DFT results

crystal	space group	measured	method	Eg (QSGW with vertex corrections) [eV]	Eg^dir (QSGW + vertex) [eV]
LiGaSe2	Pna21	band gap 3.3 eV (powder, diffuse reflectance), band gap 3.65 eV (single crystal, 298 K)	QSGW with the vertex	3.97	3.97